Within HSE06, CsB2F7 in Cm is found to have a calculated smallest direct gap of 9.98 eV, a D_calc of 2.59 g/cm³ and a decomposition energy ΔEd (compound minus competing phases) of -3 meV atom⁻¹.

LiInP2Se6 in P-31c was studied in r²SCAN+rVV10 with independent particles and HSE06's gap, at 589 nm, where its birefringence at 589 nm (if below the direct band gap) equals 0.455 and its real part of the refractive index at 589 nm (provided the direct gap exceeds the photon energy) equals 2.96.

Within r²SCAN, α-BeSO4 is found to have a cell volume per atom of 11.6 A^3/atom. Experiment gives it a volume of 11.59 Å³/atom (diffraction).

CrVWO6 in P42nm (transition: Néel) was studied in PBE force theorem, where its θCW (magnetic force theorem) equals 32 K, its force-theorem magnon bandwidth equals 92 meV and its speed of spin waves within the force-theorem approach equals 9.3 km/s.

Within anisotropic Eliashberg theory in PBEsol, RaAgAu in Pmmm is found to have an anisotropic Eliashberg Tc of 0.0 K.

kotulskite (PdTe) in P63/mmc (+0.75% biaxial strain in the (0001) plane) was studied in RPBE+SOC, where its DOS within ~0.2 eV of EF equals 0.510 states/eV per atom and its average Fermi velocity equals 5.506 10⁵ m/s.

A P atom occupying a S lattice site in Li3AlS3 in C2/c was studied in r²SCAN+rVV10, against HSE06's band edges, where its donor CTL below the CB minimum equals 4.42 eV, its depth of the impurity acceptor level above the top of the valence band equals 1.73 eV and its trap depth of the deepest defect level, relative to the nearest band edge equals 1.73 eV.

LiVF3 in Cmc21 was studied in r²SCAN+U, where its max. atomic moment equals 2.22 μ_B, its saturation magnetisation μ_0M_s equals 0.00 T and its energetic preference for ferromagnetism over the lowest-lying alternative ordering equals -55.2 meV per magnetic atom.

MgTiO2(OH)2 in P21/c was studied in r²SCAN+D3, where its cell volume per atom equals 8.1 A^3/atom.

the −0.5% strained C-terminated 3C-SiC(111) surface functionalized with ⅔ CN and ⅓ SiH3 was studied in LDA, where its grafting energy E_graft equals 0.826 eV per site, its IP equals 8.37 eV and its electron affinity (EA) equals 7.09 eV.

Within SevenNet-0 (machine-learned potential), rock-salt TiN in Fm-3m (-3.6% uniaxial deformation along [110]) is found to have a strain energy per atom of 12.59 meV atom⁻¹ and a stress along the uniaxial loading direction (positive for tension) of -12.06 GPa.

Within r²SCAN, Ba2Mg2Hg in I4/mmm is found to have a hyperbolic bandwidth of 0.00 eV, a chroma C* of 10, a lightness index L* of 85, an a* (CIE 1976 L*a*b*) of -1, a yellowness (b*) of 10 and a lowest plasma energy ħω_p over all polarisations of 3.01 eV.

Ti2TcPd in Fm-3m was studied in PBEsol with the coupling to phonons, where its electronic specific heat coefficient γ equals 11.75 mJ/(mol K²).

ScAuGe in P63mc (P = 10 GPa) was studied in WC, where its cell volume per atom equals 16.9 A^3/atom. In experiments on ScAuGe (P63mc) at ambient pressure, the volume is 18.34 Å³/atom (diffraction).

Within r²SCAN+rVV10, LaThVN4 in P21 is found to have a calculated bandgap of 1.95 eV.

ScAg2Mg in Fm-3m was studied in PET-OMAD-S (machine-learned potential), where its longitudinal sound velocity vl (polycrystalline) equals 4.245 km/s, its transverse acoustic velocity vT in polycrystalline form equals 2.155 km/s and its elastic Debye temperature θD equals 272.4 K.

AuBP2 in P42/ncm was studied in r²SCAN, where its E_form equals -0.31 eV/atom.

Within GW (G₀W₀@PBE), PbF2 in Fm-3m is found to have a calculated min. direct gap of 6.555 eV. When it is measured, the band gap is 5.0 eV (cubic).

CsBiTi2O6 in P4/mmm was studied in r²SCAN, where its clamped-ion dielectric permittivity ε(∞) equals 4.32.

SiHCl2(NCCCC) at T = 150 °C was studied in B3LYP-D3(BJ), where its transition-structure energy on the oxide substrate equals 0.35 eV and its energy of reaction on the oxide equals -0.58 eV.

W3Ta in P42/mmc was studied in r²SCAN, where its lowest ω_opt(Γ) (< 0 if imaginary) equals 104.5 cm-1.

CuAu-ordered Ga2SbAs was studied in r²SCAN (remark: doubtful), where its lowest ω_opt(Γ) (< 0 if imaginary) equals 67.31 cm-1.

Within PBE, a (0 1 0) slab of marcasite-type RuTe2 in Pnnm (6.4 Å thick layer) (remark: doubtful: it includes the strain energy of another functional's geometry) is found to have a surface energy per unit area of 0.90 J/m^2.

Within r²SCAN, YCdSn3P5 in R3m is found to have an E_form of -0.30 eV/atom.

Within r²SCAN, Y2RhSi2 in C2/m is found to have a magnetization M of 0.12 μB/atom.

SrPt3In2 in P6mm was studied in PBEsol with the coupling to phonons, where its electronic specific heat coefficient γ equals 4.89 mJ/(mol K²).

GaSe in P-6m2 was studied in a fit to the RPA's screening (on r²SCAN's bands), where its inverse screening radius equals 1.19 Å⁻¹.

Within PET-OMAD-S (machine-learned potential), YTe in P-6m2 is found to have a cell volume per atom of 28.3 A^3/atom. Experiment gives YTe (Fm-3m) a volume of 28.30 Å³/atom (diffraction).

Within HSE (25% exact exchange in Si, 33% in Ge) defect energies in mass action, Si, doped with 10^19.7 cm⁻³ Ga, grown at 1200 °C is found to have a base-10 logarithm of the hole concentration per cm³ of 19.70 and a supersaturation in energy terms of -0.201 eV.

Within r²SCAN+rVV10, Cu2ZrCl6 in Cm is found to have a cell volume per atom of 22.9 A^3/atom.

AlB2-type YB2 was studied in PBEsol, where its lattice constant a equals 3.273 angstrom, its unit-cell edge length c equals 3.822 angstrom, its D_calc equals 5.176 g/cm³, its mean nearest-neighbor separation equals 2.156 angstrom, its smallest first-neighbour distance of boron equals 1.890 angstrom and its longest B–X distance (X = first-shell neighbor) equals 1.890 angstrom. When it is measured, a = 3.3 Å (AlB2 type) and the density is 5.07 g/cm³ (AlB2 type, X-ray density).

Within HSE06, Tl2Hg2CdSe4 in C2/m is found to have a calculated smallest direct gap of 0.49 eV.